First-principles data

monoclinic ZnBe2Se3 (space group Cc, No. 9), 3d core orbital of selenium, reference: 2H-NbSe2, in space group 194 by r2SCAN → binding energy relative to the valence band maximum 53.54 eV, XPS chemical shift 0.44 eV, initial-state CLS -0.58 eV, core-hole screening contribution to the binding energy shift 1.02 eV
hexagonal BaPtSb (space group P-6m2, No. 187) by r2SCAN → intraband plasma frequency Ωp 4.3 eV, Fermi-surface rms of the electron group velocity 0.61 ×10⁶ m/s, N(EF) for both spins 0.57 per eV per atom, electron–phonon coupling constant λ 0.67, transport EPC parameter 0.69, phonon energy ħω where cumulative λtr(ω) reaches λtr/2 6.3 meV
trigonal ordered Ga0.5Al0.5N (space group P3m1, No. 156), at 12 GPa by GLLB-SC → electron effective mass m* 0.27 m₀
α-bismuth by r2SCANh → volume 36.7 A^3/atom [lab value: volume = 34.99 Å³/atom (4 K, diffraction)]